Computed values

Compound & Space group & System & Functional & Result & measured \\
\hline
bismuth tin telluride (Bi$_6$SnTe$_{10}$) & R$\bar{3}$m, no. 166 & - & r2SCAN+rVV10 & calculated direct gap E$_g$^dir 0.65 eV; calculated band gap including spin-orbit coupling 0.09 eV & - \\
wolframite-type MgWO$_4$ & - & - & hybrid DFT (HSE06) & calculated direct gap E$_g$^dir 5.04 eV; calculated band gap including spin-orbit coupling 4.95 eV; ρ$_{calc}$ 6.89 g cm⁻³; energy above the convex hull of competing phases -83 meV/atom & band gap 4.06 eV (wolframite, direct, optical absorption), density 6.89 g/cm³ \\
La$_2$(CN$_2$)$_3$ & R$\bar{3}$c, no. 167 & - & hybrid DFT (HSE06) & calculated direct gap E$_g$^dir 5.00 eV; calculated band gap including spin-orbit coupling 4.94 eV; ρ$_{calc}$ 3.11 g cm⁻³; energy above the convex hull of competing phases 21 meV/atom & - \\
TlTaS3 & Pnma & on the r2SCAN structure & DD-r2SCANH with spin-orbit coupling & calculated direct gap E$_g$^dir 1.24 eV & band gap 0.78 eV (chain structure of edge-sharing double octahedra, powder, optical measurement) \\
In$_2$GaAlSiTe$_4$ & P1, no. 1 & - & hybrid DFT (HSE06) & calculated direct gap E$_g$^dir 1.98 eV & - \\
potassium silver hafnium telluride (K$_2$Ag$_2$HfTe$_4$) & C222, no. 21 & - & hybrid DFT (HSE06) & calculated direct gap E$_g$^dir 2.16 eV; calculated band gap including spin-orbit coupling 1.98 eV; calculated direct gap E$_g$,dir with spin-orbit coupling included 2.14 eV & - \\
RuSbO4 & P21/c & - & hybrid DFT (HSE06) & calculated direct gap E$_g$^dir 2.12 eV & - \\
vacancy-ordered double perovskite Rb$_2$PdCl$_6$ & - & - & r2SCAN+rVV10 & calculated direct gap E$_g$^dir 1.34 eV & - \\